{"formula": "InAlSiO₄", "sg": "P6₃", "xc": "hybrid DFT (HSE06)", "calculated band gap [eV]": 4.36}
{"formula": "cesium copper mercury sulfide (CsCuHgS₂)", "sg": "Cm", "xc": "DFT (r2SCAN)", "density [g/cm³]": 5.89, "cohesive energy [eV/atom]": 2.83}
{"formula": "SnGeO₄", "sg": "I4̄m2", "case": "-3% isotropic strain within the (100) plane", "xc": "rigid-ion Morse (force field)", "volume [Å³/atom]": 11.2}
{"formula": "P2Te3", "sg": "Cm", "xc": "r2SCAN+D4", "exfoliation energy [meV/Å²]": 13.0}
{"formula": "Au3TaTe4", "sg": "P-43m", "xc": "hybrid DFT (HSE06)", "calculated band gap [eV]": 1.75}
{"formula": "zirconium titanium arsenide (ZrTi₃As₂)", "sg": "I4/mmm", "case": "pair: Ti Zr", "xc": "a learned potential, in random cells that it relaxed and DFT didn't", "ordering energy by a learned potential, in cells that it relaxed and DFT didn't [meV per atom]": 80}
{"formula": "Ba₄Te₃S", "sg": "Pm3̄m", "xc": "DFT-PBEsol", "bulk modulus [GPa]": 34}
{"formula": "vanadium beryllium boride (V₂BeB)", "sg": "Amm2", "xc": "DFT (r2SCAN)", "density [g/cm³]": 5.19, "energy above competing phases [meV/atom]": 87, "cohesive energy [eV/atom]": 5.34, "states at Fermi level [per eV per atom]": 0.50}
{"formula": "copper magnesium tin sulfide", "sg": "Pm", "xc": "DFT (r2SCAN)", "formation energy [eV/atom]": -0.67}
{"formula": "MgZrGe", "sg": "Pnma", "xc": "DFT (r2SCAN)", "density [g/cm³]": 5.50, "energy above competing phases [meV/atom]": 59, "cohesive energy [eV/atom]": 4.32, "states at Fermi level [per eV per atom]": 0.36}
{"formula": "normal spinel magnesium orthostannate", "sg": "Fd3̄m", "xc": "DFT-PBEsol", "remark": "doubtful", "hole mass (harmonic mean over directions) [m_e]": 0.727}
{"formula": "bismuth trichloride", "sg": "Fddd", "observed": "BiCl3 (phase not stated): formation enthalpy = -379.1 kJ/mol (298 K)", "xc": "r2SCAN+rVV10", "formation energy [eV/atom]": -1.20}
{"formula": "lithium manganese(III) oxide", "sg": "Pmmn", "observed": "highest zone-centre phonon = 657 cm⁻¹ (powder, Raman)", "xc": "harmonic phonons (r2SCAN+U, with PBE+U's Born charges)", "lowest optical phonon at Γ (negative if imaginary) by r2SCAN+U [cm⁻¹]": 94, "highest phonon at Γ without the LO shift by r2SCAN+U [cm⁻¹]": 658, "lowest phonon among the waves that double the cell (negative if imaginary) by r2SCAN+U [cm⁻¹]": 84, "most imaginary phonon (negative, or 0 if there is none) by r2SCAN+U [cm⁻¹]": 0, "top of the phonon spectrum by r2SCAN+U [cm⁻¹]": 733, "mean phonon frequency by r2SCAN+U [cm⁻¹]": 363}
{"formula": "potassium fluoride", "sg": "Fm3̄m", "case": "+3% isotropic strain within the (001) plane", "xc": "DFT-PBEsol", "energy relative to the unstrained cell [meV/atom]": 6.202, "mean in-plane stress, positive in tension [GPa]": 1.922}
{"formula": "niobium vanadium iodide (NbVI₆)", "sg": "P3̄1m", "xc": "r2SCAN+rVV10", "calculated least direct gap [eV]": 0.21}
{"formula": "Al2PAs", "sg": "P3m1", "case": "+2.4% biaxial strain in the (0001) plane", "xc": "PBEsol on HSE06 bands with spin–orbit coupling", "electron mobility at 300 K (mean over directions) [cm²/(V s)]": 339.5, "electron mobility at 300 K (in the strained plane, on average) [cm²/(V s)]": 449.5, "electron mobility at 300 K (normal to the strained plane) [cm²/(V s)]": 119.6, "hole mobility at 300 K (mean over directions) [cm²/(V s)]": 134.5, "hole mobility at 300 K (in the strained plane, on average) [cm²/(V s)]": 133.7, "hole mobility at 300 K (normal to the strained plane) [cm²/(V s)]": 136.3}